* Ba₁₂Ag₅In (Immm): DFT (r2SCAN) formation energy -0.2 eV/atom
* ordered AlP₀.₅Sb₀.₅ (Pmc2₁): DFT (r2SCAN) lowest optical phonon at the zone centre (negative if imaginary) 58.27 cm⁻¹, mean lattice thermal conductivity at 300 K 32.23 W/(m K), mean lattice thermal conductivity at 300 K with a single isotope of each element 32.76 W/(m K)
* Y₄SbSe₂ (Cmcm): r2SCAN+rVV10 volume 26 Å³/atom
* CsTiSbO₄ (P2₁/m): r2SCAN+rVV10 electrons per atom (filled shells, Sb 5p) 1.5, band centre from the valence band top (filled shells, Sb 5p) -3.30 eV, electrons per atom (filled shells, O 2p) 5.0, band centre from the valence band top (filled shells, O 2p) -2.41 eV
* Mg₂Sc₂Zr₆C₃N₇ (Cmmm), single copper impurity atom: DFT-LDA heat of solution of Cu 2.95 eV, heat of solution of Cu at saturation 3.19 eV, change of volume by one atom of Cu 10.2 Å³, excess of the heat at saturation over that from the element 0.24 eV
* zinc-blende indium(III) phosphide (F4̄3m), indium-site sodium (Na_In), at the chemical potential limit most favorable to the defect: r2SCAN+rVV10 with HSE06 band edges (remark: further charges may be stable) formation energy with Fermi level at valence band top (charge -1) 3.14 eV, formation energy with Fermi level at valence band top (charge -2) 3.88 eV
* HfZr₄C₄N (I4/mmm): DFT-LDA (remark: doubtful: it includes the strain energy of another functional's geometry) formation energy -1.3 eV/atom
* Sr₂IrTaO₆ (C2/m): hybrid DFT (HSE06) electronic permittivity 5.03, refractive index 2.24, birefringence 0.014, reflectance below the gap 0.147, electronic polarisability 17.3 Å³ per formula unit
* La₂Pt₄CuSi₃ (P4̄m2): DFT (r2SCAN) states at the Fermi level per eV per atom of its element (La 5d) 0.48, states at the Fermi level per eV per atom of its element (La 4f) 0.059, states at the Fermi level per eV per atom of its element (Pt 5d) 0.28, states at the Fermi level per eV per atom of its element (Cu 3d) 0.11, states at the Fermi level per eV per atom of its element (Si 3p) 0.34
* GeTeSe (P1): r2SCAN+rVV10 bulk over shear modulus 2.26, longitudinal sound speed 2.66 km/s, transverse sound speed 1.40 km/s, mean sound speed 1.57 km/s, Debye temperature 149 K, minimum lattice thermal conductivity 0.31 W/(m K)
* Na₂TlCrF₈ (Cmmm): r2SCAN+U shifted to the HSE06 gap refractive index at long wavelengths 1.51, electronic permittivity 2.28, refractive index at 589 nm 1.53, birefringence at long wavelengths 0.091, birefringence at 589 nm 0.103, Abbe number 39
* TaCo2Al (Fm-3m), -1% biaxial strain in the (110) plane: OFR2 density of states within about 0.2 eV of the Fermi level 0.227 states/eV per atom, mean Fermi velocity 4.358 10⁵ m/s, spin polarisation near the Fermi level 99.85 %, largest spin moment on one atom 1.042 μB, energy relative to the unstrained cell 3.858 meV/atom, mean in-plane stress, positive in tension -4.555 GPa [experiment: unstrained TaCo2Al (Fm-3m): ordered moment = 0.75 μB (for Co)]
* ullmannite-type IrSbSe (P2₁3): DFT (r2SCAN) strongest infrared line 221 cm-1, strongest infrared line's intensity 304 km/mol, total infrared intensity 576 km/mol, highest polar longitudinal frequency 239 cm-1
* TlAg2MoCl8 (P-1): r2SCAN+U+rVV10 mean spins with what they induce (Mo) 3 μB
* SrCaZnTeO6 (Cm): DFT (PBEsol) mean electronic relative permittivity 4.415, long-wavelength refractive index (mean over directions) 2.101
* MgH4S2I2 (Cmm2): r2SCAN+rVV10 energy above hull 0.0 meV/atom, cohesive energy 2.79 eV/atom, density 3.07 g/cm³, formation energy with spin-orbit coupling -0.542 eV/atom
* Ga₆Se₅S (Cm): HSE06+D3(BJ) (remark: doubtful) electron effective mass 0.17 m_e
* BiSnSbO₆ (P3̄1c): r2SCAN shifted to the HSE06 gap + SOC refractive index at long wavelengths 2.14, electronic permittivity 4.60, refractive index at 589 nm 2.23, birefringence at long wavelengths 0.014, birefringence at 589 nm 0.005, Abbe number 17
* Co4Ni3Ag (P2/m), neutral Co vacancy (next to 4 Ag, 6 Co and 2 Ni), 32-atom cell: DFT (r2SCAN) density of states within about 0.4 eV of the Fermi level 0.869 states/eV per atom, spin polarisation near the Fermi level -67.76 %, net spin moment of the cell 36.84 μB, largest spin moment on one atom 2.043 μB
* K₃Bi₃SnO₈ (R3̄m): hybrid DFT (HSE06) computed least direct gap 2.79 eV, computed band gap with spin-orbit coupling 2.00 eV, computed least direct gap with spin-orbit coupling 2.47 eV
* marcasite-type chromium diantimonide: DFT (r2SCAN) volume 23 Å³/atom [experiment: volume = 22.59 Å³/atom (diffraction)]
* ordered Ta₀.₂₅Nb₀.₇₅P₂ (P1): DFT (r2SCAN) longest distance from Nb to its first shell of neighbours 3.294 Å
* Ca₅(PO₄)₃ (P6₃/m): DFT (r2SCAN) permittivity at 633 nm (ε1) 3.1, permittivity at 633 nm (ε2) 0.02
* fergusonite lutetium orthotantalate (C2/c), oxygen-site nitrogen (N_O), 8f site, fractional coordinates 0.25, 0.47, 0.22: r2SCAN with HSE06 band edges emission width at 300 K (electron capture at charge 0) 0.68 eV